DFT results

| crystal | space group | case | method | remark | result | observed |
|---|---|---|---|---|---|---|
| tetragonal Ba4Hf3O10 | I4/mmm | - | DFT (r2SCAN) | - | sum of the 0 K compliance matrix elements S11 and S12 3.17 1/TPa; S13 at 0 K -0.96 1/TPa; S33 at 0 K 4.64 1/TPa | - |
| hexagonal palladium ditelluride | P63mc | - | DFT (r2SCAN) | - | mean atomic volume 26 Å^3/atom | PdTe2 (P-3m1): volume = 23.90 Å³/atom (113 K, diffraction) |
| monoclinic O4OsRb4 | C2/m | - | HSEsol | - | calculated band-gap energy 1.9 eV | - |
| tetragonal Bi2CsMg2Rb | P4mm | - | HISS+SOC | - | calculated direct gap Eg,dir 0.567 eV; mh* (harmonic average over directions) 0.294 m_e | - |
| rhombohedral Ga2MgPt4Zn | R-3m | - | DFT (r2SCAN) | - | calculated band-gap energy 0.0 eV | - |
| orthorhombic As4Ca3 | Fdd2 | T/K = 300 | r²SCAN+rVV10 | - | phonon frequency at which cumulative κ_lat reaches 50% of the total 39 cm⁻¹; phonon frequency at which cumulative κ_lat reaches 90% of the total 83 cm⁻¹ | - |
| rhombohedral F6HfHg3O2 | R-3m | - | r²SCAN+rVV10 | - | mean atomic volume 15 Å^3/atom | - |
| monoclinic Cd2CeMnO6 | P21/c | - | r²SCAN+U | - | average Bader charge of Ce 2.36 e; average Bader charge of Cd 1.30 e; average Bader charge of Mn 2.04 e; average Bader charge of O -1.17 e | - |
| monoclinic AgAu3Pd6 | P21/m | - | DFT (r2SCAN) | - | mean atomic volume 16 Å^3/atom | - |
| triclinic BiMoO5Tl | P-1 | - | DFT (r2SCAN) | - | K0 19 GPa | - |
| rhombohedral AsLaSeSr3Te2 | R3m | - | r²SCAN+rVV10 | - | mean atomic volume 33 Å^3/atom | - |
| rhombohedral HgNi2O6Te | R3 | - | r²SCAN+U shifted to the HSE06 gap | - | n⊥c (λ = 589 nm) 2.26; n (E ∥ c, λ = 589 nm) 2.19 | - |
| monoclinic Ac2LiO6W | P21/c | - | hybrid DFT (HSE06) | - | calculated band-gap energy 1.6 eV | - |
| CrB-type YSi | Cmcm | - | DFT (r2SCAN) | - | net magnetization 0.0 μB/atom | - |
| rhombohedral BaBrNSr | R-3m | - | DFT (r2SCAN) | - | mean atomic volume 27 Å^3/atom | - |
| orthorhombic BaBi2MgSr | Cmc21 | - | hybrid DFT (HSE06) | - | calculated direct band gap 0.96 eV; calculated E_gap with SO coupling 0.32 eV; calculated minimum vertical band gap in the presence of SOC 0.48 eV | - |
| trigonal AlAs3BGa | P3m1 | P = 7.5 GPa | TM | doubtful: the cell isn't fully relaxed | calculated band-gap energy 0.5 eV | - |
| trigonal InS3Si | P-31m | - | r²SCAN+rVV10 | - | elongation of the equilibrium morphology 1; Wulff shape flatness 4.03; largest {hkl} Wulff area fraction 62 %; weighted surface energy of the Wulff shape 0.30 J/m2; nanoparticle formation energy (size 5 nm) -0.666 eV/atom; sphericity Ψ of the equilibrium particle shape 0.692 | - |
| rhombohedral C2N5Nb3Ti4 | R-3m | - | DFT (r2SCAN) | - | K0 301 GPa | - |
| UWB4 | Cmmm | - | DFT (r2SCAN) | - | free-carrier plasma frequency 1.74 eV; rms electron group velocity at EF 1.84 ×10⁵ m/s; electrical resistivity times electron MFP 31.9 ×10⁻¹⁶ Ω m²; lowest plasma frequency ωp 1.65 eV; maximum plasma energy ħω_p 1.90 eV; product of resistivity and electron mean free path along the most favourable axis 27.8 ×10⁻¹⁶ Ω m² | - |
| orthorhombic As2IrLa | Cmcm | - | DFT (r2SCAN) | - | single-crystal elastic constant C44 36.9 GPa; single-crystal elastic constant C55 41.6 GPa; single-crystal elastic constant C66 52.0 GPa | - |
| trigonal BiGeTe3 | P-31m | - | a fit to the RPA's screening (on r²SCAN's bands) | - | range-separation parameter μ 1.13 Å⁻¹ | - |
| Ag2Au8Zn | C2/m | - | DFT (r2SCAN) | - | N_4d(EF) of Ag in states/(eV·Ag atom) 0.048; N_5d(EF) of Au in states/(eV·Au atom) 0.074; N_3d(EF) of Zn in states/(eV·Zn atom) 0.005 | - |
| rhombohedral Ba2CuPt | R3m | - | DFT (r2SCAN) | - | ħΩ_p 3.3 eV; square root of the mean-square Fermi velocity 0.39 ×10⁶ m/s; N(EF) for both spins 0.99 per eV per atom; electron–phonon coupling constant λ 0.35; transport electron-phonon coupling constant 0.35; λtr-weighted median phonon energy 8.0 meV | - |
| rhombohedral Al4C3 | R-3m | - | SOGGA | - | conduction-band effective mass 0.33 m_e | - |
| monoclinic F12ThZr2 | C2/m | - | DFT (r2SCAN) | - | average Bader charge of Th 3.12 e; average Bader charge of Zr 2.93 e; average Bader charge of F -0.75 e | - |
| rhombohedral Dy3K3PaS8 | R-3m | - | r²SCAN+rVV10 | 4f levels left out | E_hull 21 meV/atom; mass per unit volume 4.43 g/cc; non-4f contribution to the total magnetic moment 0.00 μB per formula unit; formation enthalpy with spin-orbit coupling -2.119 eV/atom | - |
| Li3BN2 | P42/mnm | - | DFT (r2SCAN) | - | electron Fröhlich coupling constant 2.70; polaron binding energy for electrons 163 meV; electron polaron mass 1.2 m_e; valence-band Fröhlich constant 4.81; polaron binding energy Ep (holes) 298 meV; mean longitudinal optical phonon energy 58 meV | - |
| Nb2MoFe | P4/mmm | - | DFT (r2SCAN) | - | d ln μ/d ln V of the magnetic moment μ 2.57; bulk modulus (K) 187 GPa | - |
| half-Heusler lithium zinc nitride | - | - | DFT (r2SCAN) | - | electron Fröhlich coupling constant 0.463; polaron binding energy for electrons 33 meV; electron polaron mass 0.16 m_e; valence-band Fröhlich constant 1.10; polaron binding energy Ep (holes) 80 meV; hole polaron effective mass 1.2 m_e | - |
| trigonal Al2Mg2S5 | P-3m1 | sulfur-on-aluminum antisite defect (S_{Al}) | hybrid DFT (HSE06) | - | (+1/0) level relative to the valence band maximum 0.16 eV; donor ionization energy (+1/0) 2.78 eV; acceptor ionization energy (0/-1) 0.70 eV; (0/-1) level's depth below the conduction band minimum 2.24 eV; (-1/-2) level relative to the valence band maximum 1.97 eV; (-1/-2) level's depth below the conduction band minimum 0.97 eV | - |
| tetragonal Cu2KSe2 | I4/mmm | - | r²SCAN+rVV10 | - | mass per unit volume 5.15 g/cc; energy relative to the most stable decomposition products -28 meV/atom; energy of cohesion 3.56 eV/atom; electronic density of states at the Fermi level N(EF) 0.50 per eV per atom | - |